{"compound": "ScOBr", "space_group": "Pmmn", "method": "r2SCAN+D3(BJ)-ATM", "cell volume per atom [Å³/atom]": 20.3, "measured": "volume 20.36 Å³/atom (293 K, diffraction)"}
{"compound": "Be2NiPdO6", "space_group": "R3", "method": "HSE06", "cell volume per atom [Å³/atom]": 9.3}
{"compound": "CaLa5Au6", "space_group": "Immm", "method": "r2SCAN", "cell volume per atom [Å³/atom]": 26.4}
{"compound": "RbKH2S2O6", "space_group": "P1", "system": "+3% uniaxial strain along [001]", "method": "PBEsol", "cell volume per atom [Å³/atom]": 14.4}
{"compound": "MgIn2ZrN4", "space_group": "I-42m", "method": "MACE-MPA-0 (machine-learned potential)", "cell volume per atom [Å³/atom]": 15.3}
{"compound": "Na2ZnSn2S6", "space_group": "Fdd2", "method": "PBE", "cell volume per atom [Å³/atom]": 26.6, "measured": "volume 25.28 Å³/atom (293 K, diffraction)"}
{"compound": "PdGeTe4", "space_group": "P2/m", "method": "rev-vdW-DF2", "cell volume per atom [Å³/atom]": 26.7}
{"compound": "K2Hg(CN)4", "space_group": "Fd-3m", "method": "PBE+D3", "cell volume per atom [Å³/atom]": 24.0, "measured": "volume 23.61 Å³/atom (diffraction)"}
{"compound": "Sr6N2Te3", "space_group": "R-3c", "method": "r2SCAN+rVV10", "cell volume per atom [Å³/atom]": 29.0}
{"compound": "V3TcB4", "space_group": "Pmm2", "method": "r2SCAN", "cell volume per atom [Å³/atom]": 9.2}
{"compound": "SrSn2P2", "space_group": "P-3m1", "method": "r2SCAN+rVV10", "cell volume per atom [Å³/atom]": 27.2}
{"compound": "Y2PdAg", "space_group": "P4/mmm", "method": "r2SCAN", "cell volume per atom [Å³/atom]": 22.6}
{"compound": "Sc3In2AlN6", "space_group": "P-3m1", "method": "PBEsol", "cell volume per atom [Å³/atom]": 11.2}
{"compound": "La4BiTe3", "space_group": "I4/mmm", "method": "r2SCAN+rVV10", "cell volume per atom [Å³/atom]": 34.4}
{"compound": "MAX-phase Mo2GaC", "system": "+1.5% uniaxial strain along [11-20]", "method": "PET-MAD-S 1.6 (machine-learned potential)", "cell volume per atom [Å³/atom]": 13.4}
{"compound": "Bi2SSeTe", "space_group": "Pm", "method": "rev-vdW-DF2", "cell volume per atom [Å³/atom]": 30.0}
{"compound": "TiMoNi14", "space_group": "P4/mmm", "method": "r2SCAN", "cell volume per atom [Å³/atom]": 11.0}
{"compound": "RbScIn2Cl6", "space_group": "R-3", "method": "r2SCAN+rVV10", "cell volume per atom [Å³/atom]": 30.5}
{"compound": "InGaAlAs3", "space_group": "Cm", "method": "r2SCAN", "cell volume per atom [Å³/atom]": 24.5}
{"compound": "HgZnSi2P4", "space_group": "I-4", "method": "r2SCAN", "cell volume per atom [Å³/atom]": 20.0}
{"compound": "NaEuP3O9", "space_group": "P-1", "method": "r2SCAN", "cell volume per atom [Å³/atom]": 13.1}
{"compound": "cubic perovskite CaVO3", "method": "AM05+U", "cell volume per atom [Å³/atom]": 11.0}
{"compound": "Mn3N", "space_group": "P6322", "system": "+1.6% biaxial strain in the (10-10) plane", "method": "r2SCAN", "cell volume per atom [Å³/atom]": 11.8}
{"compound": "BaSr2CaZn", "space_group": "P4/mmm", "method": "PBEsol", "cell volume per atom [Å³/atom]": 45.2}
{"compound": "Zn6TiO8", "space_group": "Fm-3m", "method": "PBEsol", "cell volume per atom [Å³/atom]": 10.3}
{"compound": "ThICl3", "space_group": "C2/m", "method": "r2SCAN+rVV10", "cell volume per atom [Å³/atom]": 30.6}
{"compound": "NbTi2SiC4", "space_group": "Pm", "method": "HSE06", "remark": "doubtful: a reported test of magnetic order or of stability may not show what is said of it", "cell volume per atom [Å³/atom]": 11.5}
{"compound": "Ca2Ir2O7", "space_group": "Fd-3m", "method": "r2SCAN", "cell volume per atom [Å³/atom]": 12.0}
{"compound": "Li3Rh", "space_group": "Pnma", "method": "r2SCAN", "cell volume per atom [Å³/atom]": 14.2}
{"compound": "CrTiSi3C5", "space_group": "P3m1", "system": "-0.5% biaxial strain in the (0001) plane", "method": "HSE06", "cell volume per atom [Å³/atom]": 11.0}
{"compound": "InAlSe2S", "space_group": "P61", "method": "r2SCAN", "cell volume per atom [Å³/atom]": 25.8}
{"compound": "chalcopyrite CdSnAs2", "system": "-1% biaxial strain in the (100) plane", "method": "HISS", "cell volume per atom [Å³/atom]": 27.6}